Crystal; Space group; System; measured; Method; Cell volume per atom [Å3/atom]
V5Ga; Cmmm; -; -; r2SCAN; 13.7
YScO3; Imma; -; -; PBEsol; 12.3
LaMgNiAl; Cmc21; -; -; r2SCAN; 20.4
Tl2K2SeS; P21/c; 2 + 2 superlattice; -; PBEsol; 30.3
MoFe4Ni15; P4/mmm; -; -; r2SCAN; 11.0
YbOsSi; P4/nmm; -; -; r2SCAN; 19.3
Tl2ThI4Cl2; C2/m; -; -; r²SCAN+rVV10; 38.1
BaZnPF; P4/nmm; -; volume = 20.42 Å³/atom (293 K, diffraction); HSE06+D3; 19.5
CaCu12; I4/mmm; -; -; r2SCAN; 13.0
HfTi4N; C2/c; biaxial ε_∥ = +1.2%, (010) plane; -; PET-MAD-S 1.6 (machine-learned potential); 16.1
NdPtAl; Pnma; -; -; r2SCAN; 20.9
Mn8Co; I4/mmm; -; -; r2SCAN; 14.0
Ba2Fe3O7; Cmc21; -; -; r2SCAN; 19.1
Al3NPAs; Imm2; under 10 GPa; -; r2SCAN; 15.7
Cs6Te; Fd-3m; -; -; r2SCAN; 134.0
ZrTe; P-6m2; +1.5% uniaxial strain along [11-20]; unstrained ZrTe (P-6m2): volume = 23.63 Å³/atom (diffraction); r2SCAN; 24.4